According to r2SCAN+rVV10 with HSE06 band edges, the TiIr<sub>3</sub>(110)/Ge<sub>2</sub>Sb<sub>2</sub>Te<sub>5</sub>(0001) interface (remark: this method failed a lab check: a barrier's change between two metals on one substrate) has an electron barrier of -0.11 eV and a hole barrier of 0.44 eV.

At the r²SCAN level, the 6H-SiC(0001)/Re interface shows an interface energy of 1.88 J/m².

According to LDA, ZnTe in #166 has a hole mass (harmonic mean over directions) of 0.384 m_e, a shear modulus (Hill average) of 17.85 GPa, a Young's modulus (Hill average) of 45.37 GPa, an elastic constant C11 of 83.55 GPa and an elastic constant C12 of 28.32 GPa. Experimentally, ZnTe (F-43m) has a shear modulus of 23.4 GPa and a Young's modulus of 60 GPa (polycrystal, 298 K). Experimentally, ZnTe (phase not stated) has a hole mass of 0.6 m_e (weighted average).

At the r2SCAN+rVV10 level, ScPaBr<sub>6</sub> in #12 shows a nearest neighbours (Sc–Br) of 2.69 Å and a nearest neighbours (Pa–Br) of 2.84 Å.